Calculated properties

## triclinic VO₂F (P1)
r²SCAN results
electron DOS mass mde: 9.8 m_e
electron effective density of states (Nc) at 300 K: 7.7e+20 cm^-3
gap to the next-higher conduction band: 0.05 eV
hole effective mass: 5.5 m_e
mh* (DOS): 9.1 m_e
effective valence band density of states (300 K): 6.9e+20 cm^-3

## orthorhombic BaZnSnS₄ (Fdd2)
r2SCAN+rVV10 results
bulk modulus divided by modulus of rigidity: 2.04
longitudinal acoustic velocity: 3.98 km/s
shear sound velocity: 2.17 km/s
mean sound velocity vm: 2.42 km/s
T_Debye: 241 K
amorphous limit of the lattice thermal conductivity: 0.52 W m-1 K-1

## YTiₓV₁₋ₓO₃ (x = 0.625) (Pnma), random solid solution
r2SCAN+U results
cell volume per atom: 11.5 A^3/atom

## A-site-ordered spinel CuInCr₄S₈
r²SCAN results
max. atomic-sphere spin moment ms: 2.70 μ_B
stabilization energy of the best altermagnetic state over the best competing magnetic state: -27 meV per magnetic atom
experiment: ordered moment = 2.54 μB (A-site ordered spinel (breathing pyrochlore), for Cr, 2 K, powder neutron diffraction)

## cubic PuP₂H₈Cl₆ (Fm3̄m)
HSE results
computed electronic band gap: 3.20 eV

## tetragonal Sr₅AgGa₂ (I4/mcm)
r²SCAN results
avg. Bader vol. (Sr): 26.4 Å3
avg. Bader vol. (Ag): 60.7 Å3
avg. Bader vol. (Ga): 44.7 Å3

## RbSiH3 (P21/m)
r²SCAN results
number of electrons in occupied 4p states per Rb atom: 6.0
Rb 4p-band center vs. VBM (occupied states): -11.31 eV
number of electrons in occupied 3p states per Si atom: 2.9
Si 3p-band center vs. VBM (occupied states): -2.63 eV
number of electrons in occupied 1s states per H atom: 1.2
H 1s-band center vs. VBM (occupied states): -4.81 eV

## orthorhombic WTiTe₄ (Cmm2)
vdW-DF results
DOS near EF (about ±0.2 eV): 0.622 states/eV per atom

## rhombohedral Cs₂Cd(SeO₃)₂ (R3̄m)
r²SCAN results
K0: 43 GPa

## YBi2FeO6 (R3)
r2SCAN+U results
C11: 159 GPa
C12: 104 GPa
C13: 33.4 GPa
C33: 104 GPa
C44: 28.4 GPa
C14: 12.2 GPa

## hexagonal YGa₂(101̄1) on top of trigonal Cs₂PtC₂(101̄0), fit 2
r2SCAN+rVV10 results
shortest interatomic distance across the interface: 3.62 angstrom
interface dipole: 2.48 eV

## (100)-oriented tetragonal LaNiSb₂ surface (P4/nmm), outermost layer LaNiSb₂, subsurface LaNiSb₂
r²SCAN results
workfunction: 3.76 eV

## tetragonal PbBi₂Nb₂O₉ (I4/mmm)
r2SCAN+rVV10 results
net spin moment: 0.00 μB per atom

## Ba2ScAlSe5 (Cmc21)
r2SCAN+rVV10 and r2SCAN results
remark: signs depend on the cell's orientation
piezoelectric strain coefficient d15: 1.5 pC/N
piezoelectric strain coefficient d24: -0.1 pC/N
piezoelectric strain coefficient d31: -0.7 pC/N
piezoelectric strain coefficient d32: 10.9 pC/N
piezoelectric strain coefficient d33: -7.8 pC/N

## orthorhombic Ba₂SbO₅ (Pnma), 121Sb Mössbauer spectrum
r²SCAN results
δIS (Sb, rel. to InSb): 7.81 mm/s
nuclear quadrupole coupling constant of antimony: 5.61 mm/s
antimony electric field gradient (Vzz): -12.8 ×10²¹ V/m²
electric field gradient asymmetry η at the antimony nucleus: 0.22

## Rb2AsOF5 (I4mm), +0.5% biaxial strain in the (110) plane
r²SCAN results
lowest ω_opt(Γ) (< 0 if imaginary): 58.41 cm^-1
orientationally averaged electronic relative permittivity εr,∞: 2.038
static refractive index n(0) averaged over directions: 1.427

## rhombohedral ZnHfO₃ (R3̄c)
PBE0, of the electrons alone, at long wavelengths results
birefringence: 0.040
RI: 2.018

## orthorhombic CaRhGa₄ (Pmma)
r²SCAN results
bare conduction-electron plasma energy Ep: 3.97 eV
smallest eigenvalue of the unscreened plasma frequency tensor: 3.53 eV
energy of the lowest-lying plasmon: 14.33 eV
total solar absorptance of an opaque surface: 43 %
light transmittance τv of a 10 nm layer: 13 %
width of the hyperbolic region: 0.00 eV

## (110)-oriented tetragonal Mn₄Co₃Ni surface (P4/mmm), d_slab = 8.0 Å
GGA-PBEsol results
remark: doubtful
spin polarization ratio near the Fermi energy: 32.72 %

## tetragonal KCdSb (P4/nmm), K interstitial (Kᵢ), Δμ at the growth limit of lowest defect ΔHf
r2SCAN+rVV10 with HSE06 band edges results
midgap formation energy: 1.10 eV

## monoclinic K₂U₂TiTe₆ (C2/m)
r2SCAN+rVV10 results
charge-current spin polarization Pj: 100 %

## monoclinic MnPdAsO₆ (C2/c), temperature: 600 K
r2SCAN+U results
lattice contribution to the thermal conductivity along a within one grain of size 100 nm: 6.9 W m-1 K-1
lattice thermal conductivity along the b axis within a single 100 nm grain: 5.4 W m-1 K-1
lattice thermal conductivity along the c axis within a single 100 nm grain: 2.9 W m-1 K-1

## LaMgPd2Zn2 (P-3m1)
r²SCAN results
cell volume per atom: 19.4 A^3/atom

## trigonal Co₃CuIn₂ (P3m1)
GGA-PBEsol results
density ρ: 9.141 g/cc
mean nearest-neighbor separation: 2.519 angstrom
a-axis lattice constant: 2.834 angstrom
lattice parameter c: 12.28 angstrom
mean distance d_avg of the 12 nearest atoms from the Co site: 2.697 angstrom